Computed values

compound  space group  system  functional  remark  result  lab value
tetragonal tellurium(VI) oxide  #136  -  r2SCAN+rVV10  -  enthalpy of formation -1.0 eV atom⁻¹  TeO3 (R-3c): formation enthalpy -83.6 kcal/mol
L11 CuPt  -  Sn_Pt, 1/16 substitution  MS0  -  density of states N(E) averaged over approximately E_F ± 0.4 eV 0.522 states/eV per atom  -
monoclinic zirconium oxide  -  F_O–H_i center  PBE0  -  pair binding energy (F_O^• + H_i^• → (F_O-H_i)^••, positive means attraction) -0.11 eV; pair binding energy (F_O^• + H_i′ → (F_O-H_i)^×, positive means attraction) 0.36 eV  -
CsCl-type TbZn(111)/trigonal Ag2BaS2(0001) junction  -  -  r2SCAN+rVV10  -  shortest interfacial contact distance 2.60 Å; dipole-induced potential shift at the interface -1.13 eV  -
Mo2S3Se  Pm  -  rVV10  -  cell volume per atom 20 Å^3/atom  -
trigonal nickel diselenide  #164  -  r2SCAN+rVV10  -  cell volume per atom 18 Å^3/atom  NiSe2 (Pa-3): volume 17.67 Å³/atom (diffraction)
rhombohedral NaRhSe2  #160  -  PET-OMat-S (machine-learned potential)  -  elastic constant C44 12.81 GPa; polycrystalline Poisson's ratio ν (Hill average) 0.335  -
HgSnS  P3m1  -  HSE06 + spin-orbit coupling  -  undoped a-axis Seebeck coefficient at 300 K -1028 μV K⁻¹; undoped a-axis Seebeck coefficient at 600 K -566 μV K⁻¹; undoped a-axis Seebeck coefficient at 900 K -412 μV K⁻¹; intrinsic S_cc(300 K) 492 μV K⁻¹; intrinsic S_cc(600 K) 260 μV K⁻¹; intrinsic S_cc(900 K) 179 μV K⁻¹  -
triclinic O7P2VZn  #2  -  r2SCAN+U  -  computed VBM–CBM gap 1.6 eV  -
trigonal ordered In0.875Ga0.125Se0.5S0.5  #156  I_S (site 2 of 4), 1/12 substitution  HSE06+D3(BJ)  doubtful: it includes the strain energy of another functional's geometry  ΔE_sub 1.6 eV  -
monoclinic LiN4Ta2U  #10  -  DFT-r2SCAN  -  enthalpy of formation -1.4 eV atom⁻¹  -
In0.375Ga0.625As0.8125Sb0.1875/Al0.75Ga0.25As0.4375Sb0.5625 heterostructure, coherently strained to (001)-oriented InP  -  -  HSE06 + spin-orbit coupling  -  conduction band discontinuity ΔE_c (positive if higher in the second layer) 0.907 eV; valence band discontinuity ΔE_v (positive if higher in the first layer) 0.0729 eV; computed band gap of the first layer 0.505 eV; computed band gap of the second layer 1.49 eV  -
monoclinic Br8Fe2LiTl  #12  -  r2SCAN+U+rVV10  -  electron density-of-states effective mass 15 m₀; effective density of states for electrons at T = 300 K 1.5e+21 cm⁻³; energy separation to the next conduction band of the same spin 0.00 eV; effective mass of a hole (m*_h) 4.4 m₀; hole density-of-states effective mass 4.5 m₀; 300 K effective density of valence-band states N_V 2.4e+20 cm⁻³  -
cubic hafnium oxysulfide  #198  Fe_Hf, under the most favorable growth conditions for the defect  r2SCAN with HSE06 band edges  -  E_form at the VBM (q = -4) 15.10 eV  -
monoclinic F8In2Mg  #12  -  r2SCAN + spin-orbit coupling  -  spin splitting ΔE_VB 0.00 meV; α (VB spin splitting) 0.00 eV Å; conduction-band spin splitting 0.00 meV; spin-splitting coefficient α for conduction electrons 0.00 eV Å  -
orthorhombic Ba3Pt  #62  element: Pt  r2SCAN, with a core hole  -  average Pt 4f7/2 binding energy (core-hole method) 71.29 eV; range of Pt 4f7/2 core-level binding energies across sites 0.00 eV  -